Crystal; Symmetry; Case; measured; Method; Volume [Å³ per atom]
zinc-blende ZnS; -; +1.5% biaxial strain in the (001) plane; unstrained ZnS (F-43m): volume 19.09 Å³/atom (diffraction); Stillinger-Weber (force field); 20.0
PdP₂; C2/c; -; -; r2SCAN; 16.9
zinc-blende ZnSe; F-43m; -0.8% biaxial strain in the (001) plane; unstrained ZnSe (F-43m): volume 22.55 Å³/atom (diffraction); Stillinger-Weber (force field); 22.6
LiTl2BiF6; Fm-3m; -; -; r2SCAN; 16.2
Tl₃As₂Cl₉; P-3m1; -; -; r2SCAN+rVV10; 26.7
LiGaSi₂O₆; Cc; -; LiGaSi2O6 (P21/c): volume 10.08 Å³/atom (250 K, diffraction); r2SCAN; 17.9
KNa₂PO₄; P2₁/m; -; -; r2SCAN+rVV10; 13.6
KAgTa₂O₆; P4/mmm; 2 + 2 superlattice; -; PBE; 12.9
La₂CoCrO₆; P2₁/c; -; -; r2SCAN+U; 11.5
HfNbC₂; I4₁/amd; -; -; r2SCAN; 11.8
TaNbAs4; Cm; -; -; PBEsol; 17.7
RbKAu; Pnma; -; -; r2SCAN; 40.7